DFT-r2SCAN run on BeZnS2 (Cm, #8) finished: hole mass (harmonic mean over directions) = 0.500 m_e, highest zone-centre vibration of the computed cell = 562.3 cm⁻¹
DFT-HSE06 run on K4Ta3NbO12 (Im-3m) finished: formation energy = -2.74 eV/atom
DFT-PBEsol run on CaPdN (P42/mmc, #131), on the lattice of CaNiN (remark: doubtful: two programs disagree under PBEsol) finished: Drude plasma energy (along c) = 0.975 eV, resistivity times mean free path, ρλ (along c) = 311.1 10⁻¹⁶ Ω m²
rVV10 run on SiSbSe3 (R-3) (remark: doubtful: the gap is so narrow that the bands may be inverted) finished: electron effective mass = 0.11 m_e
GAM run on (010)-oriented Ni3Sn2Sb2 surface (Cm, #8), 4.0 Å film finished: work function = 4.30 eV
optB88-vdW run on AuCl3 (P21/c) finished: volume = 26.3 Å³/atom [experiment: volume 26.81 Å³/atom (diffraction)]
r2SCAN+U run on (01-12)-oriented SrMnF6 surface (R-3m, #166), top layer F, then 2 F finished: surface energy = 0.54 J/m2
DFT-r2SCAN run on KBaMn3GaAs4 (P2, #3) finished: calculated least direct gap = 0.40 eV
DFT-r2SCAN run on Ti2TaMo3 (Cmmm, #65) finished: shear modulus = 30.1 GPa, Young's modulus = 85.9 GPa, Poisson ratio = 0.43, density = 9.74 g/cm³, hydrostatic bulk modulus = 196 GPa, universal anisotropy index = 1.2
DFT-r2SCAN run on La2NiRh4Sb3 (P-4m2) finished: electrons per atom (filled shells, La 5d) = 2.2, band centre from the Fermi level (filled shells, La 5d) = -2.48 eV, electrons per atom (filled shells, La 4f) = 0.2, band centre from the Fermi level (filled shells, La 4f) = -1.85 eV, electrons per atom (filled shells, Ni 3d) = 8.8, band centre from the Fermi level (filled shells, Ni 3d) = -1.69 eV
r2SCAN+rVV10 run on tetragonal AgInS2(103) on a tetragonal CuInSe2(103) substrate, lattice match 3 finished: work of separation = 1.54 J/m², shortest distance across = 2.27 Å, interface dipole = 0.60 eV
DFT-r2SCAN run on A15 Nb3Ge (Pm-3n, #223), niobium 3d core state, reference: niobium, in space group 229 finished: binding energy from the Fermi level = 202.44 eV, binding energy shift = 0.14 eV, initial state part of the shift = 0.18 eV, screening part of the shift = -0.04 eV
r2SCAN+rVV10 shifted to the HSE06 gap run on MgInGaSe4 (I-4, #82) finished: refractive index at long wavelengths = 2.43, electronic permittivity = 5.90, refractive index at 589 nm = 2.61, birefringence at long wavelengths = 0.001, birefringence at 589 nm = 0.011, onset of direct absorption at 1 per μm = 2.70 eV
DFT-r2SCAN run on K2Sc2P2O (I4/mmm, #139) finished: electron mass (in the ab plane) = 0.24 m_e
DFT-HSE06 run on CaNi2RuO6 (R3, #146) finished: sizes of the largest moments within atomic spheres (Ni) = 1.65 μB, sizes of the largest moments within atomic spheres (Ru) = 1.60 μB, sizes of the largest moments within atomic spheres (O) = 0.26 μB
r2SCAN+rVV10 run on Ba3InBi (C2/m) finished: plasma frequency = 1.63 eV, rms Fermi velocity = 2.23 ×10⁵ m/s, resistivity times mean free path = 43.9 ×10⁻¹⁶ Ω m², lowest plasma frequency = 1.49 eV, highest plasma frequency = 1.74 eV, resistivity times mean free path along best axis = 41.4 ×10⁻¹⁶ Ω m²
DFT-r2SCAN run on CaMnOSe (Pca21, #29) finished: electrons per atom (filled shells, Mn 3d) = 5.3, band centre from the valence band top (filled shells, Mn 3d) = -2.03 eV, electrons per atom (filled shells, O 2p) = 5.3, band centre from the valence band top (filled shells, O 2p) = -4.08 eV, electrons per atom (filled shells, Se 4p) = 5.4, band centre from the valence band top (filled shells, Se 4p) = -2.22 eV
DFT-HSE06 run on TlIn2PaBr8 (P2/m, #10) finished: calculated least direct gap = 1.49 eV, calculated band gap with spin-orbit coupling = 1.28 eV, calculated least direct gap with spin-orbit coupling = 1.30 eV
DFT-r2SCAN run on TiAgAu2 (P4/mmm, #123) finished: colour CIELAB (L*) = 78, colour CIELAB (a*) = 5, colour CIELAB (b*) = 5, colour CIELAB (C*) = 7
PBEsol+DMFT run on NaCuMnSe2 (Cm, #8), -0.8% biaxial strain in the (001) plane finished: largest lasting moment of a d shell in the paramagnet = 4.741 μB, largest instantaneous moment of a d shell = 4.768 μB
DFT-HSE06 run on Ta2PtGa3 (R-3m, #166), on the lattice of Ta2PtCu3 (remark: without LO-TO splitting) finished: highest zone-center phonon = 405 cm-1
r2SCAN with HSE06 band edges run on BeZnGe2As4 (I-42m, #121), carbon substituting for arsenic, in the growth that favours it most finished: formation energy with Fermi level at valence band top (charge 0) = 2.62 eV, formation energy with Fermi level at valence band top (charge -1) = 2.64 eV
r2SCAN+rVV10 run on monolayer WS2 on a Zr(10-10) electrode finished: unrelaxed work of separation = 1.829 J/m², spacing = 2.088 Å, work function of the contact = 3.975 eV, change of vacuum level on adding the sheet = 0.517 eV
r2SCAN+rVV10 run on RbNaMgBr4 (P21/m) finished: energy above hull = 59 meV/atom, cohesive energy = 3.16 eV/atom, density = 3.32 g/cm³
r2SCAN+rVV10 run on K2AgTaS4 (Fddd) finished: energy above hull = 0.0 meV/atom, cohesive energy = 4.39 eV/atom, density = 3.81 g/cm³, formation energy with spin-orbit coupling = -1.182 eV/atom
DFT-r2SCAN run on MoFe2P12 (Pbcn, #60) finished: shear modulus = 131 GPa, Young's modulus = 307 GPa, Poisson ratio = 0.17, density = 4.45 g/cm³, hydrostatic bulk modulus = 154 GPa, universal anisotropy index = 0.03
DFT-r2SCAN run on NaSnN (P63mc) finished: Miller ratio = 0.039 pm/V
HSE06 + spin-orbit coupling run on AuSbO3 (C2/m, #12), conduction electrons finished: Seebeck coefficient at 600 K (doping 1e+18 per cm³) = -367 μV/K, Seebeck coefficient at 600 K (doping 1e+19 per cm³) = -282 μV/K, Seebeck coefficient at 600 K (doping 1e+20 per cm³) = -115 μV/K
DFT-r2SCAN run on ZrCoSn (P-62m) finished: bulk modulus = 141 GPa
r2SCAN+U run on AgCu2IrCl8 (P-1, #2) finished: magnetic moment = 0.00 μB/atom
DFT-r2SCAN run on Ba2Ir2Al3 (C2/m, #12) finished: resistivity times mean free path along worst axis = 33.6 ×10⁻¹⁶ Ω m²
DFT-r2SCAN run on HfThCl8 (I-4m2, #119) finished: density = 4.563 g/cm³, mean distance to the nearest neighbour = 2.597 Å, lattice constant a = 8.234 Å, lattice constant c = 7.451 Å, mean distance from Th to its 8 nearest neighbours = 2.834 Å, mean distance from Hf to its 8 nearest neighbours = 2.639 Å